Computed values

Compound  Space group  System  observed  Method  Remark  Result
In2GaP3  I-4m2  on the lattice of In2AlP3  -  PBE  -  hole mass (harmonic mean over directions) 0.134 m_e
BeZrN2  Cmcm  -  -  r2SCAN  -  magnetic moment 0.00 μB/atom
KCoO2  P4/mmm  -  KCoO2 (P4/nmm): volume 14.36 Å³/atom (diffraction)  r2SCAN+U  -  volume 14.3 Å³/atom
TiGaAl  I4_1/amd  -  -  r2SCAN  -  formation energy -0.48 eV/atom
InScAl2N4  Pmm2  -  -  PET-OMAD-S (machine-learned potential)  -  lowest optical phonon at the zone centre (negative if imaginary) -255.2 cm⁻¹
RuOCl2F  P42/mnm  -  -  r2SCAN+rVV10  -  volume 19.0 Å³/atom
RbSeO2F  Ama2  non-spin-polarized  -  r2SCAN  -  formation energy -1.65 eV/atom
CrWCl6  Cm  -  -  r2SCAN  -  largest atomic moment 2.66 μB; magnetisation 0.00 T; lead of parallel spins over the best other order -152 meV per magnetic atom
ZnSn3O4  I4mm  -  -  HSE03  -  calculated widest gap near the Fermi level 1.715 eV; calculated gap between filled and empty levels 1.715 eV
TlMgBi  P4/nmm  -  -  SevenNet-0 (machine-learned potential)  doubtful: it relaxed to a cell whose proportions differ from the given one's by over 8%  elastic constant C11 31.22 GPa; elastic constant C12 24.83 GPa; elastic constant C13 21.34 GPa; elastic constant C33 25.71 GPa; elastic constant C44 -1.47 GPa
ZrTaNb2N4  P4mm  -  -  PBE  -  density of states within about 0.2 eV of the Fermi level 0.424 states/eV per atom
Sc2TiO5  C2/m  -  -  r2SCAN  -  calculated least direct gap 3.45 eV
vacancy-ordered double perovskite Cs2SnCl6  Fm-3m  at 3 GPa  Cs2SnCl6 (Fm-3m) at ambient pressure: optical gap 4.66 eV (diffuse reflectance)  LDA  -  calculated smallest direct gap 2.037 eV
SrCaTb3Si3  P-31m  -  -  r2SCAN  4f moments left out  largest atomic moment 0.06 μB; magnetisation 0.05 T; size of the spin polarisation at Fermi level 19 %; lead of parallel spins over the best other order 19 meV per magnetic atom
Au2InGa2Sn(01-12) surface  R3m  -  -  r2SCAN+rVV10  -  surface energy 0.75 J/m2
Ba2ZrTiO6  Fm-3m  +1% (001) biaxial strain  -  PBEsol  -  mean electronic relative permittivity 5.697; long-wavelength refractive index (mean over directions) 2.387; birefringence (extraordinary less ordinary index) 0.010
K2ZnGeO4  I-4  -  -  r2SCAN  -  density 3.84 g/cm³; energy above competing phases -23 meV/atom; cohesive energy 4.18 eV/atom
Cs5Sr2Sb3  I4/mmm  -  -  PBEsol  -  calculated smallest direct gap 0.378 eV
Pb2BiI  R-3m  -  -  r2SCAN+rVV10  -  volume 36.8 Å³/atom
Al2Cl3F3  Fmmm  -  -  PBEsol  -  electron effective mass 0.37 m_e
NaIO3  Pnma  temperature: 300  -  Boltzmann equation in PET-MAD, on a structure that the potential relaxed and DFT didn't  -  share of the lattice thermal conductivity that is tunnelling between modes at 300 K by the Boltzmann equation in a learned potential 16 %; share of the heat-carrying phonons' scattering that is by four-phonon collisions at 300 K by the Boltzmann equation in a learned potential 12 %; free path beyond which half of the heat is carried at 300 K by the Boltzmann equation in a learned potential 8.0 nm
Pt2Si  I4/mmm  -  Pt2Si (I4/mmm): resistivity 35.2 μΩ cm (film, 295 K, four-point probe)  PBEsol  -  lowest optical phonon at the zone centre (negative if imaginary) 137.4 cm⁻¹; resistivity from phonons at 300 K (in the basal plane) 4.701 μΩ cm; resistivity from phonons at 300 K (along c) 3.506 μΩ cm; electron-phonon coupling constant λ 0.264; electrons' mean free path at 300 K 35.94 nm
bcc Ba  -  at 6 GPa  Ba (Im-3m) at ambient pressure: density 3.6 g/cm³ (298 K, from structural data); Ba (cI2, Im-3m) at ambient pressure: a = 5.025 Å  PBEsol  -  lattice constant a 4.274 Å; density 5.843 g/cm³; mean distance to the nearest neighbour 3.701 Å; shortest distance from Ba to its first shell of neighbours 3.701 Å; longest distance from Ba to its first shell of neighbours 3.701 Å; change in volume -32.77 %
LiYVO4  P-42_1m  -  -  r2SCAN+U  -  volume 11.1 Å³/atom